First-principles data

Within r2SCAN, La2MgGa4Al3 (space group #115) is found to have a density of states at the Fermi level of 0.34 per eV per atom.
Within PBEsol, Hg2Mg4S2Te3Se (space group #8) (remark: doubtful: the gap is so narrow that the bands may be inverted) is found to have a harmonic average of the effective mass of holes over crystal directions of 0.131 m_e.
Within r2SCAN+rVV10 shifted to the HSE06 gap, TlPuSe4 (space group #125) is found to have a no(589 nm) of 3.16 and an index of refraction along c at a wavelength of 589 nm of 2.80.
Within r2SCAN+rVV10, Sr8SbAs5 (space group #82) is found to have an elastic modulus c16 of -4.8 GPa.
Within r2SCAN, Nb2IrB2 (space group Immm) is found to have a formation energy from the elements of -0.8 eV/atom.
As on Si's site in BaSiO3 (space group R-3m) (site 3b at 0 0 0.5, in the growth that favours it most) was studied in r2SCAN with HSE06 band edges (remark: further charges may be stable), where its energy of defect formation with the Fermi level at the gap centre equals 0.99 eV.
TlSnSbBr6 (space group P312) was studied in r2SCAN, where its harmonic average of the effective mass of holes over crystal directions equals 0.626 m_e.
Within EV93, a sheet of Mo2Se3Te (space group P2/m) (1 layer) is found to have a calculated band gap Eg of 1.4 eV. Measurements on Mo2Se3Te (alloy, P63/mmc) find an optical gap of 1.42 eV (1 layer, photoluminescence peak).